Calculations on C9H12Cl2CuN4 (space group P-1) with HSE yield a calculated bandgap of 3.17 eV.
Calculations on a Zr substitutional on Ta (Zr_Ta) in ScTaRuIr (space group F-43m) (site fraction 1/8) with HSE yield an energy of substitution of -1.15 eV.
Calculations on Ga2InPAs2 (space group P3m1) with HSE yield a mean atomic volume of 23.8 Å^3/atom.
With r2SCAN and HSE06, we obtain for Ba2LaCu2TaO8 (space group P4/mmm) a wavenumber of the most intense infrared band of 137 cm^-1, a band strength A of the most intense IR absorption of 4359 km/mol, a sum of infrared (IR) band intensities of 14757 km/mol and a highest polar longitudinal optical phonon frequency of 701 cm^-1.
Calculations on Au4Be3 (space group R-3m) with r²SCAN yield a total magnetic moment per atom of 0.00 Bohr magnetons per atom.
With r2SCAN+rVV10, we obtain for Zn2AuTe3 (space group Cc) a N(EF) of 0.39 per eV per atom.
Calculations on Au2InGa2 (space group P21/m) with r²SCAN yield an imaginary part of the dielectric constant due to interband transitions at 3 eV of 9.5 and an imaginary part of the dielectric constant due to interband transitions at 5 eV of 3.8.
With r²SCAN, we obtain for RbAu5 (space group P6/mmm) (remark: metallic, and in good metals electrons carry most of the heat) an electronic part of the thermal conductivity at 300 K derived from the electrical resistivity via the W–F law of 49 W m⁻¹ K⁻¹, a ratio of bulk modulus to shear modulus of 3.15, a longitudinal wave velocity of 3.02 km s⁻¹, a transverse wave speed cT of 1.42 km s⁻¹, a Debye velocity of 1.60 km s⁻¹, a Debye temperature of 170 K and a minimum phonon thermal conductivity of 0.42 W m⁻¹ K⁻¹.
With r2SCANh, we obtain for Zn2TiO4 (space group Imma) a mean atomic volume of 10.7 Å^3/atom. Measurements on Zn2TiO4 (P4322) find a volume of 10.81 Å³/atom (diffraction).
With r2SCAN with spin–orbit coupling, we obtain for CdGa2Br2Cl6 (space group P-3) a valence-band spin splitting of 0.00 meV, a spin-splitting coefficient αVB of 0.00 eV Å, a spin-splitting energy ΔE (CB) of 0.00 meV and a coefficient α of the linear-in-k spin splitting in the conduction band of 0.00 eV Å.
Calculations on Sc4C2BiP (space group P-6m2) with r²SCAN yield a calculated band gap including spin-orbit coupling of 0.00 eV.
With r2SCAN with spin–orbit coupling, we obtain for n-type conduction in KH3PO3F (space group P21/c) a maximum PF/τ at 300 K of 12 ×10¹⁰ W/(m K² s), a maximum PF/τ at 600 K of 23 ×10¹⁰ W/(m K² s) and a maximum PF/τ at 900 K of 29 ×10¹⁰ W/(m K² s).
Calculations on AuSn3 (space group I-42m) with r²SCAN yield a real permittivity ε′ at 633 nm of -29 and an Im(ε) at 633 nm of 33.
With r²SCAN, we obtain for MgAg5 (space group R32) a rigidity modulus of 28.5 GPa, a Young's modulus of elasticity of 77.5 GPa, a Poisson coefficient of 0.36, a mass density of 8.96 g/cc, a B of 92.8 GPa and a universal anisotropy index A^U of 0.48.
With r2SCAN+rVV10, we obtain for PbCl2-type tin dichloride a square root of the a-axis mean-square displacement of Sn at 298 K of 0.206 Å, an rms vibrational amplitude of Sn in the b direction at 298 K of 0.199 Å, an rms vibrational amplitude of tin in the c direction at 298 K of 0.160 Å, a square root of the a-axis mean-square displacement of Cl at 298 K of 0.158 Å, an rms vibrational amplitude of Cl in the b direction at 298 K of 0.171 Å and an rms vibrational amplitude of chlorine in the c direction at 298 K of 0.163 Å.
Calculations on electrons in MgGaAlS4 (space group I-4) with r2SCAN with spin–orbit coupling yield a Seebeck coefficient at 300 K and a carrier concentration of 1e+18 cm⁻³ of -357 μV K⁻¹, a Seebeck coefficient at 300 K and a carrier concentration of 1e+19 cm⁻³ of -172 μV K⁻¹, a Seebeck coefficient at 300 K and a carrier concentration of 1e+20 cm⁻³ of -69 μV K⁻¹ and a Seebeck coefficient at 300 K and a carrier concentration of 1e+21 cm⁻³ of -53 μV K⁻¹.